DFT results

Task: estimate the BLYP result for trigonal Mg<sub>3</sub>N<sub>2</sub> in P-3m1.
Answer: volume 12.0 Å³/atom

Task: estimate the r²SCAN result for tetragonal Ca<sub>2</sub>RuRhGe<sub>2</sub> in P-4m2.
Answer: volume 20.4 Å³/atom

Q: What does SevenNet-l3i5 (machine-learned potential) give for SnSi2C in R3m?
A: The volume is 17.8 Å³/atom.

Task: estimate the r²SCAN+rVV10 result for rhombohedral K<sub>4</sub>BeAs<sub>2</sub> in R-3m.
Answer: volume 33.6 Å³/atom
In experiments on it, the volume is 34.33 Å³/atom (diffraction).